| Formula | Symmetry | Case | measured | Method | Remark | Result |
|---|---|---|---|---|---|---|
| MnTi3Te6 | R-3 | - | - | r2SCAN meta-GGA | - | magnetisation 0.13 T; spin polarisation at Fermi level -84 % |
| trigonal calcium magnesium nitride (0001)/4H silicon carbide (0001)A interface | - | - | - | r²SCAN+rVV10 | - | shortest distance across 1.83 Å |
| Ga2LiSc4Zn | P4/mmm | - | - | DFT (PBEsol) | - | density of states within about 0.2 eV of the Fermi level 0.683 states/eV per atom |
| BaGe2IrRu | I-4m2 | - | - | DFT (PBEsol) | - | lowest optical phonon at the zone centre (negative if imaginary) 100.6 cm⁻¹; resistivity from phonons at 300 K (in the basal plane) 32.47 μΩ cm; resistivity from phonons at 300 K (along c) 12.88 μΩ cm; electron-phonon coupling constant λ 0.241; electrons' mean free path at 300 K 10.12 nm |
| K2SnCl4·H2O | Pnma | (001) surface plane, half a layer of Cl termination above H (out of HO), Sn, O (out of HO), H, half a layer of Cl, 2 K, 2 Cl, 2 Cl, 2 K, 2 Cl, H, HO, Sn, Sn, HO, H, 2 Cl and 2 K, from the bulk band edges | - | r2SCAN meta-GGA | - | surface ionization energy 6.23 eV |
| Cs2I6Li2Sn | C2/m | - | - | r²SCAN+rVV10 | - | energy of formation -1.24 eV/atom |
| Cs2O12Re3U | R-3m | - | - | r²SCAN+U | - | energy of formation -2.25 eV/atom |
| Al2Au5Cu2 | P1 | - | - | r2SCAN meta-GGA | - | electrons per atom (filled shells, Cu 3d) 9.8; band centre from the Fermi level (filled shells, Cu 3d) -2.73 eV; electrons per atom (filled shells, Au 5d) 9.7; band centre from the Fermi level (filled shells, Au 5d) -5.20 eV; electrons per atom (filled shells, Al 3p) 2.5; band centre from the Fermi level (filled shells, Al 3p) -4.59 eV |
| AgTiMoO6 | P1 | - | - | r²SCAN shifted to the HSE06 gap | - | onset of direct absorption at 10 per μm 1.88 eV; efficiency of an ideal solar cell 0.5 μm thick by direct absorption 23.7 % |
| Li2CuSiS4 | Pmn21 | - | - | r2SCAN meta-GGA | - | nearest neighbours (Si–S) 2.11 Å; nearest neighbours (Cu–S) 2.24 Å; nearest neighbours (Li–S) 2.36 Å |
| Al16Ca5Cr2O48Si2Y7 | P1 | - | - | r²SCAN+U shifted to the HSE06 gap | - | refractive index at long wavelengths 1.92; electronic permittivity 3.67; refractive index at 589 nm 1.99; birefringence at long wavelengths 0.061; birefringence at 589 nm 0.331; onset of direct absorption at 1 per μm 1.66 eV |
| Mo5B3 | I4/mcm | - | - | r2SCAN meta-GGA | - | mean phonon frequency (Mo) 203 cm-1; mean phonon frequency (B) 507 cm-1 |
| LiMn4N4 | I4/m | - | - | PBEsol+DMFT at 600 K | - | magnetic ions' share of the states at the poorer edge of the gap by DMFT, taken as 0 if there is no gap or a wide band sets it 0.00 %; mean lasting moment of the Mn atoms by DMFT 2.80 μB |
| As2SrZr | R-3m | - | - | r²SCAN+rVV10 | metallic, and in good metals electrons carry most of the heat | bulk over shear modulus 1.52; longitudinal sound speed 5.04 km/s; transverse sound speed 2.99 km/s; mean sound speed 3.31 km/s; Debye temperature 338 K; minimum lattice thermal conductivity 0.72 W/(m K) |
| Ba2MgIr2 | C2/m | - | - | r²SCAN+rVV10 | the magnetic order is undecided | largest atomic moment 0.23 μB; magnetisation 0.00 T; size of the spin polarisation at Fermi level 0.00 %; lead of parallel spins over the best other order -2 meV per magnetic atom |
| B6CrO18ScSr6 | R-3 | absolute temperature 600 K | - | r²SCAN+U | - | lattice thermal conductivity within one 100 nm grain (a) 1.3 W/(m K); lattice thermal conductivity within one 100 nm grain (b) 1.3 W/(m K); lattice thermal conductivity within one 100 nm grain (c) 1.7 W/(m K) |
| cubic strontium chloride (110)/chalcopyrite silver aluminum telluride (101) interface | - | - | - | r²SCAN+rVV10 | - | work of separation 0.382 J/m²; shortest distance across 2.21 Å; interface dipole -1.42 eV |
| double perovskite calcium orthotellurate | - | interstitial hydrogen | - | r²SCAN with HSE06 band edges | - | transition level above valence band (+1/-1) 4.01 eV; transition level below conduction band (+1/-1) 1.45 eV |
| BaAgAu4In2 | R-3m | - | - | r2SCAN meta-GGA | - | field gradient Vzz (In) 5.69 ×10²¹ V/m²; field gradient's asymmetry (In) 0.00; quadrupole coupling size (In) 106 MHz; highest NQR line (In) 17.7 MHz |
| high-temperature clinoenstatite (magnesium metasilicate) | - | cerium replacing magnesium, reduced coordinates (0, 0.74, 0.25), position 4e | - | r²SCAN with HSE06 band edges | further charges may be stable | zero phonon line (electron capture at charge +2) 4.60 eV; relaxation energy (electron capture at charge +2) 1.00 eV; mean phonon energy (electron capture at charge +2) 88 meV; lower bound on the Huang Rhys factor (electron capture at charge +2) 11.4; classical barrier to nonradiative capture (electron capture at charge +2) 3.23 eV; emission peak if radiative (electron capture at charge +2) 3.60 eV |
| C3CdKN3O3 | Pnma | - | - | r2SCAN meta-GGA | - | electron mass (along b) 0.69 m_e; electron mass (along a) 0.83 m_e; electron mass (along c) 0.89 m_e |
| monoclinic lanthanum niobate | - | absolute temperature 600 K | - | r2SCAN meta-GGA | - | cubic forces at classical thermal displacements percent of harmonic 21; four phonon percent of heat carrying phonons scattering 27; tunnelling percent of conductivity 37 |
| CuTi2 | I4/mmm | (001) surface plane, Cu termination above Ti and, on the other side, Ti termination above Ti | - | r2SCAN meta-GGA | - | mean surface energy 1.93 J/m²; mean tensile surface stress averaged over directions 1.7 N/m |
| Mg6O8Sn | Fm-3m | - | - | HSE06 hybrid DFT | - | theoretical widest gap near the Fermi level 5.614 eV; theoretical gap between filled and empty levels 5.614 eV |
| N31PSr24W8 | Cm | - | - | r²SCANh | - | energy of formation -1.10 eV/atom |
| TiRh | P4/mmm | - | volume 14.95 Å³/atom (diffraction) | r2SCAN meta-GGA | - | volume 14.7 Å³/atom |
| SrTa4O11 | P6322 | at 300 K | - | r2SCAN meta-GGA | - | lattice thermal conductivity 2.3 W/(m K); isotopically pure lattice thermal conductivity 2.3 W/(m K); lattice thermal conductivity in 100 nm grains 1.8 W/(m K); lattice thermal diffusivity 0.97 mm²/s; isochoric heat capacity 2.38 MJ/(m³ K); heat capacity weighted anharmonic linewidth percent of frequency 4.4 |
| Ga2Po4Zn | Fmm2 | - | - | r2SCAN meta-GGA | doubtful: it includes the strain energy of another functional's geometry | energy relative to the I-4 order 7.870 meV/atom |
| SrNiTeO6 | P312 | - | - | r²SCAN+U | - | rms displacement along one axis at 298 K (Sr) 0.085 Å; rms displacement along one axis at 298 K (Ni) 0.064 Å; rms displacement along one axis at 298 K (Te) 0.063 Å; rms displacement along one axis at 298 K (O) 0.085 Å |
| O3SnTa | C2 | arsenic replacing oxygen (site 3 of 3), 16.7% As substitution | - | GAM | - | theoretical gap between filled and empty levels 0.000 eV |
| CaV4O10 | Pmm2 | - | - | r²SCAN+U and HSE06 | - | largest longitudinal e 0.12 C/m²; largest longitudinal d 3.0 pC/N; largest shear d 7.7 pC/N; size of hydrostatic d 2.5 pC/N; largest longitudinal g 53.7 mV m/N; largest thickness coupling k2 0.6 % |
| Zr5S8 | R-3m | - | - | GFN1-xTB (tight binding) | doubtful: it relaxed to a cell whose proportions differ from the given one's by over 8% | bulk modulus 44 GPa |